Computed values

| Compound | Space group | Case | Method | Cell volume per atom [A^3/atom] | expt. |
|---|---|---|---|---|---|
| orthorhombic Sr-Al compound SrAl | Cmcm | - | r2SCAN+D3(BJ) | 33.3 | - |
| Ba12Zn12ZrSnS28 | I4/m | - | HSEsol | 23.8 | - |
| γ-C2S | Pnma | - | hybrid DFT (HSE06) | 13.8 | volume 13.72 Å³/atom (diffraction) |
| monoclinic Ca-In-Bi compound CaIn6Bi2 | C2/m | - | r2SCAN+rVV10 | 28.6 | - |
| BaMgSbH | P3m1 | - | r2SCAN+rVV10 | 25.3 | - |
| CO2 | Pbcn | at 2 GPa | r2SCAN+D3(BJ)-ATM+SOC | 12.4 | CO2 (Pa-3) at ambient pressure: volume 14.82 Å³/atom (150 K, diffraction) |
| orthorhombic CoMoTeO6 | P2_12_12 | - | r2SCAN+U+rVV10 | 12.8 | volume 13.10 Å³/atom (diffraction) |
| monoclinic CaAg2IrF8 (calcium silver iridium fluoride) | P2/m | - | DFT (r2SCAN) | 13.9 | - |
| orthorhombic Li3Sr2YbBiSb2 | Amm2 | - | r2SCAN+rVV10 | 27.1 | - |
| cubic Pd-In compound Pd3In | Pm-3m | - | PBEsol+SOC | 15.6 | - |
| tetragonal Ba-Pd-Zn compound BaPdZn3 | I4mm | - | DFT (r2SCAN) | 21.4 | - |
| GdBiSO2 | Cm | - | SevenNet-l3i5 (machine-learned potential) | 20.6 | - |
| hexagonal H4NF | P6_3mc | P = 3 GPa | MS1 | 9.4 | H4NF (P63mc) at ambient pressure: volume 10.17 Å³/atom (diffraction) |
| Si5C2Ge3 | R3m | at 2 GPa | MACE-MPA-0 (machine-learned potential) | 16.2 | - |
| orthorhombic Ta4NbB6 (tantalum niobium boride) | Cmmm | - | DFT (r2SCAN) | 10.7 | - |
| orthorhombic W-Co-Ru-Ir compound WCoRuIr | Pmmm | - | DFT (r2SCAN) | 13.4 | - |